Computed values

rhombohedral ZnPbF6 (R-3)
functional: PBEsol
volume: 14.3 Å3/atom
experiment: volume = 13.86 Å³/atom (diffraction)

cubic CrMnCoGa (F-43m)
functional: r2SCAN
mean Bader effective charge Q_B of Cr: 0.41 e
mean Bader effective charge Q_B of Mn: 0.27 e
mean Bader effective charge Q_B of Co: -0.44 e
mean Bader effective charge Q_B of Ga: -0.23 e

hexagonal W2Mo5C7 (P-6m2)
functional: rev-vdW-DF2
E_f: -0.23 eV per atom

C10H18N4O4S3 (P-1)
functional: r²SCAN+rVV10
mean Bader effective charge Q_B of C: 0.55 e
mean Bader effective charge Q_B of H: 0.07 e
mean Bader effective charge Q_B of O: -1.04 e
mean Bader effective charge Q_B of N: -0.98 e
mean Bader effective charge Q_B of S: 0.43 e

Pnma Ni2Ge(100) on top of Fm-3m SrO(100)
functional: r²SCAN+rVV10
minimum distance across the interface d_min: 2.01 Å
interfacial dipole: 3.19 eV

rhombohedral ordered Cd0.25Zn0.75O (R3m), -1.6% biaxial strain parallel to (11-20)
functional: HSE06
theoretical lowest direct band-gap energy E_dir: 1.675 eV
strain energy per atom: 4.196 meV atom⁻¹
average in-plane stress (tensile positive): -3.194 GPa
experiment: Cd0.25Zn0.75O (alloy, P63mc): band gap = 2.46 eV (film, near-band-edge luminescence)

Ti2TaMo6 (C2/m), neutral Ti vacancy, 27-atom cell
functional: PBEsol+DMFT
largest lasting magnetic moment of any d shell in the paramagnetic regime: 0.202 μB
largest equal-time local magnetic moment of any d shell: 1.783 μB

CuGeTeO6 (C2/c)
functional: HSE06
theoretical E_g (direct): 3.87 eV
theoretical band gap including spin-orbit coupling: 3.81 eV

orthorhombic Ba3Ag2Au (Cmmm)
functional: r2SCAN
distance between the nearest barium and gold atoms: 3.44 Å
distance between the nearest barium and silver atoms: 3.48 Å

alpha-quartz GeO2 (P3121)
functional: r2SCAN
V_zz(Ge): -1.68 ×10²¹ V/m²
Ge quadrupolar asymmetry parameter η_Q: 0.59
abs(C_Q) for Ge: 7.97 MHz
highest ν_NQR(Ge): 1.29 MHz
V_zz(O): 12.4 ×10²¹ V/m²
O quadrupolar asymmetry parameter η_Q: 0.58

orthorhombic Hg2GeO4 (Fddd), T/K = 600
functional: r²SCAN+rVV10
lattice thermal conductivity (k_L): 1.6 W/m·K
isotopically pure lattice thermal conductivity: 1.6 W/m·K
lattice thermal conductivity of a polycrystal with 100 nm grains: 1.4 W/m·K
lattice component of thermal diffusivity: 0.58 mm²/s
volumetric heat capacity at constant volume: 2.70 MJ/(m³ K)
mode-heat-capacity-weighted average anharmonic linewidth as a percentage of frequency: 7.8

Mg3Pd12Au (P4/mmm)
functional: r2SCAN
distance between the nearest magnesium and palladium atoms: 2.77 Å
nearest-neighbour Pd–Pd distance: 2.77 Å
distance between the nearest palladium and gold atoms: 2.78 Å

tetragonal BaZrO3 (I4/mcm), [100]–[001] shear strain: +4.5%
functional: GW (G0W0@r²SCAN)
threshold energy for strong absorption (10 per micrometer): 5.513 eV
power reflection coefficient at 589 nm: 13.11 %
n at 589 nm: 2.135
extinction coefficient at 589 nm: 0.000
n at 193 nm: 2.776
extinction coefficient at 193 nm: 0.553

hexagonal SnTa3S6 (P63/mcm)
functional: r2SCAN
Drude plasma frequency: 2.4 eV
rms electron speed at E_F: 0.43 ×10⁶ m/s
electronic density of states N(E_F) for both spin directions: 0.25 per eV per atom
total e–ph coupling constant: 0.38
transport EPC parameter: 0.36
λ_tr-weighted median phonon energy: 14 meV

PtAu2Cu4 (Cmmm)
functional: MS1
E_f: -0.05 eV per atom

CaYON (P4/mmm)
functional: r2SCAN
E_f: -2.54 eV per atom

triclinic BaSr3Co4O12 (P1)
functional: r²SCAN+U
CBM effective mass: 10.00 m_e

monoclinic Ag2HgSiSeTe3 (Cm)
functional: r2SCAN
volume: 30.1 Å3/atom

P-3m1 PtSe2(0001) on top of P63/mmc La(0001)
functional: r²SCAN+rVV10
separation work: 2.29 J m⁻²
minimum distance across the interface d_min: 3.04 Å
work function of the film minus that of the substrate: 1.60 eV

FeGe2C6P6 (P-31m)
functional: rVV10
E_f: 0.98 eV per atom

cubic BaIrGe (P213), (001) slab, t_film = 6.7 Å
functional: PBEsol
specific surface energy: 0.87 J m⁻²

cubic ScNiRuZn (F-43m)
functional: r2SCAN
Sc 3d partial density of states at the Fermi level per eV per Sc atom: 0.45
Ni 3d partial density of states at the Fermi level per eV per Ni atom: 0.51
Ru 4d partial density of states at the Fermi level per eV per Ru atom: 0.96
Zn 3d partial density of states at the Fermi level per eV per Zn atom: 0.018

Tl3AlCl6 (Cmc21)
functional: r²SCAN+rVV10
distance between the nearest aluminum and chlorine atoms: 2.13 Å
distance between the nearest thallium and chlorine atoms: 2.88 Å

orthorhombic RaSr2PdO5 (Immm)
functional: PBEsol
volume: 15.3 Å3/atom

orthorhombic Ba4TeSe2S (Imma)
functional: r²SCAN+rVV10 shifted to the HSE06 gap
theoretical optical absorption onset relative to E_g: 0.29 eV
direct absorption onset at α = 10 μm⁻¹: 3.10 eV
direct optical absorption coefficient α at λ = 589 nm: 0.00 per μm
maximum theoretical PV efficiency for a 0.5-micrometer-thick absorber (direct absorption only): 7.0 %

monoclinic LaYSc2Se4 (P2/m)
functional: r2SCAN
CIELAB lightness: 68
color coordinate a*: 7
CIELAB yellow-blue coordinate b*: 46
CIELAB chroma: 47

tetragonal Mn2RuAg (P4/nmm), (001) slab
functional: RPBE
RPBE-calculated hydrogen adsorption energy ΔE_H*: 0.41 eV
RPBE-calculated nitrogen adsorption energy ΔE_N*: 2.85 eV
RPBE adsorption energy difference E_ads(H) − E_ads(N): -2.44 eV

monoclinic Li2VO(P2O7) (P21/c)
functional: r²SCAN+U
bulk modulus B: 31 GPa

rhombohedral InGeTe2 (R-3m), +3% biaxial strain parallel to (0001)
functional: PBEsol
lattice parameter a: 4.395 Å
cell length c: 20.06 Å
mass per unit volume: 6.572 g cm⁻³
average nearest-neighbor distance: 3.012 Å
d_min(Te–first shell): 2.985 Å
maximum first-shell Te–neighbour separation r_max: 3.094 Å

tetragonal LaYMo2O8 (I-4)
functional: r²SCAN+U
T_CW: 6.7 K

cubic CdO (Fm-3m)
functional: PBEsol
density of states N(E) averaged over approximately E_F ± 0.2 eV: 0.250 states/eV per atom
mean Fermi velocity ⟨v_F⟩: 2.271 10⁵ m/s
energy relative to zinc blende: -66.84 meV atom⁻¹

monoclinic Bi6ZrO8(PO4)2 (C2)
functional: r2SCAN
single-crystal elastic constant C46: 2.0 GPa